LAK run on MnGa4 (Im-3m) finished: sound velocity, longitudinal = 4.90 km/s, transverse elastic wave velocity = 3.07 km/s, Debye temperature T_D = 379 K; vs experiment: Debye temperature = 389 K (cubic PtHg4 type, calorimetric, relaxation calorimetry)
r²SCAN+rVV10 run on Si–B–O–N glass (24.4 at.% Si, 16.2 at.% B, 32.1 at.% O and 27.3 at.% N) (remark: a learned potential made the glass) finished: longitudinal elastic wave speed = 7.41 km/s, transverse acoustic velocity = 4.28 km/s